Computed values

Rb2Ti2O5 (Cmce) was studied in r2SCAN meta-GGA, where its formation energy from the elements equals -2.86 eV atom⁻¹. TbYO4 (Cm) was studied in r2SCAN meta-GGA, where its formation energy from the elements equals -3.24 eV atom⁻¹. Within r2SCAN meta-GGA, InGa3PNAs2 (Pmm2) is found to have a formation energy from the elements of -0.26 eV atom⁻¹. CdCu2Sr2Ge3 (Amm2) was studied in HSE06 hybrid DFT (remark: doubtful: it includes the strain energy of another functional's geometry), where its formation energy from the elements equals -0.31 eV atom⁻¹. K5Rb2O2Br3 (I4/mmm) was studied in r2SCAN+rVV10, where its formation energy from the elements equals -1.60 eV atom⁻¹. Within r2SCAN meta-GGA, ZrBaO3 (R-3c) is found to have a formation energy from the elements of -3.60 eV atom⁻¹. As measured, ZrBaO3 (Pm-3m) has a formation enthalpy of -1780 kJ/mol (298 K, Barin's thermochemical tables). Within r2SCAN+rVV10, LaLiCsCl5 (C2/c) is found to have a formation energy from the elements of -2.48 eV atom⁻¹. orthorhombic SnCaO3 was studied in vdW-DF2, where its formation energy from the elements equals -2.46 eV atom⁻¹. Within r2SCAN meta-GGA, K2FrF3 (P-3m1) is found to have a formation energy from the elements of -2.84 eV atom⁻¹. beta-V2N was studied in RPA@r2SCAN, where its formation energy from the elements equals -0.97 eV atom⁻¹. In the lab, it shows a formation enthalpy of -264.5 kJ/mol (298 K). In2ZnTe2S2 (P1) was studied in r2SCAN+rVV10, where its formation energy from the elements equals -0.62 eV atom⁻¹. half-Heusler BiPdLa was studied in DFT-LDA, where its formation energy from the elements equals -1.01 eV atom⁻¹. Within r2SCAN meta-GGA, Ga3ZnCo4 (Im-3m) is found to have a formation energy from the elements of -0.14 eV atom⁻¹. Within rMS-RPBEl, ZnZr6P2 (P-62m) (remark: doubtful: it includes the strain energy of another functional's geometry) is found to have a formation energy from the elements of -0.77 eV atom⁻¹. TaPd3TeSe7 (Pm) was studied in r2SCAN+D3(BJ), where its formation energy from the elements equals -0.44 eV atom⁻¹. 1T-TiS2 was studied in r2SCAN+D4, where its formation energy from the elements equals -1.52 eV atom⁻¹. When it is measured, the formation enthalpy is -407 kJ/mol (powder, thermochemical tables of Kubaschewski et al.).